Computed values

Within r²SCAN+rVV10, La2Cu2Al (Immm) is found to have a modulus of rigidity (G) of 17 GPa and a modulus of elasticity in tension of 46 GPa.
tetragonal Al3FeMn2 (P4/mmm) was studied in r2SCAN, where its modulus of rigidity (G) equals 79 GPa and its modulus of elasticity in tension equals 195 GPa.
Within r2SCAN, cubic Zn23Zr6As (Fm-3m) is found to have a modulus of rigidity (G) of 56.8 GPa, a modulus of elasticity in tension of 146 GPa, a ν of 0.29, a D_calc of 7.62 g/cm³, a B of 115 GPa and an AU of 0.56.
Within r²SCAN+rVV10, monoclinic Bi8Pd3Rh (P2/m) is found to have a modulus of rigidity (G) of 24 GPa and a modulus of elasticity in tension of 67 GPa.
tetragonal Mo5W4Zr (P4/mmm) was studied in r2SCAN, where its modulus of rigidity (G) equals 121 GPa, its modulus of elasticity in tension equals 314 GPa, its ν equals 0.30, its D_calc equals 13.3 g/cm³, its B equals 255 GPa and its AU equals 0.20.
Within r2SCAN, cubic CoFeTiSi (F-43m) is found to have a modulus of rigidity (G) of 128 GPa, a modulus of elasticity in tension of 319 GPa, a ν of 0.25, a D_calc of 6.83 g/cm³, a B of 210 GPa and an AU of 0.05.
Within r2SCAN, Ruddlesden-Popper strontium orthostannate (I4/mmm) is found to have a modulus of rigidity (G) of 72.1 GPa, a modulus of elasticity in tension of 182 GPa, a ν of 0.26, a D_calc of 5.72 g/cm³, a B of 126 GPa and an AU of 0.13. Experimentally, Sr2SnO4 (I4/mmm) has a bulk modulus of 122 GPa (powder, synchrotron XRD in a diamond anvil cell).
Within r2SCAN, monoclinic OsGe2 (osmium digermanide) (C2/m) is found to have a modulus of rigidity (G) of 119 GPa and a modulus of elasticity in tension of 293 GPa.
monoclinic V4CN (P21/c) was studied in r2SCAN, where its modulus of rigidity (G) equals 149 GPa, its modulus of elasticity in tension equals 377 GPa, its ν equals 0.26, its D_calc equals 6.05 g/cm³, its B equals 265 GPa and its AU equals 0.10.
tetragonal ordered ZnSe0.2S0.8 (I-4m2) was studied in r²SCAN+rVV10, where its modulus of rigidity (G) equals 34 GPa and its modulus of elasticity in tension equals 89 GPa.
Within r2SCAN, orthorhombic Y3BC3 (Cmcm) is found to have a modulus of rigidity (G) of 54.8 GPa, a modulus of elasticity in tension of 143 GPa, a ν of 0.30, a D_calc of 4.91 g/cm³, a B of 121 GPa and an AU of 1.9.
Within r²SCAN+rVV10, C18H12F4 (P-1) is found to have a modulus of rigidity (G) of 4.5 GPa, a modulus of elasticity in tension of 12.2 GPa, a ν of 0.35, a D_calc of 1.54 g/cm³, a B of 11.7 GPa and an AU of 7.3.